Computed values

Experimentally, Cd0.6Mg0.4Te (alloy, F-43m) has a band gap of 2.35 eV (film, 5 K). When Mg2Cd3Te5 (Imm2) is calculated with DFT-HSE06, the computed bandgap is 2.06 eV.
When Ti3Pd2 (P4/mmm) is calculated with DFT-r2SCAN, the magnetic polarization J is 0.076 T and the spin polarisation at the Fermi level is -2 %.
When C10H6Cu2N4 (C2/c) is calculated with r²SCAN+rVV10, the elastic modulus c11 is 14.0 GPa, the elastic modulus c12 is 8.0 GPa, the elastic modulus c13 is 12.0 GPa, the elastic modulus c22 is 51.0 GPa, the elastic modulus c23 is 14.0 GPa and the elastic modulus c33 is 28.0 GPa.
We ran DFT-HSE06 on Cu5Ag3 (P2/m) (under biaxial strain of +1.5% in the (001) plane) (remark: doubtful: the k-mesh, or the interpolation on it, may be too coarse) and found that its density of electronic states g(E) within roughly 0.2 eV on either side of the Fermi level is 0.216 states/eV per atom.